Experiment gives CuRbS3U (Cmcm) a volume of 24.64 Å³/atom (153 K, diffraction).
Task: estimate the r²SCAN result for orthorhombic CuRbS3U (space group Cmcm).
Answer: average volume per atom 25.3 Å3/atom

Task: estimate the r²SCAN result for tetragonal EuS4Y2 (space group I-42d).
Answer: average volume per atom 21.6 Å3/atom

Q: What does vdW-DF-C09 give for tetragonal Al2Ru (space group I4/mmm)?
A: The average volume per atom is 13.9 Å3/atom.

Task: estimate the SevenNet-l3i5 (machine-learned potential) result for rhombohedral CMoV (space group R3m).
Answer: average volume per atom 11.9 Å3/atom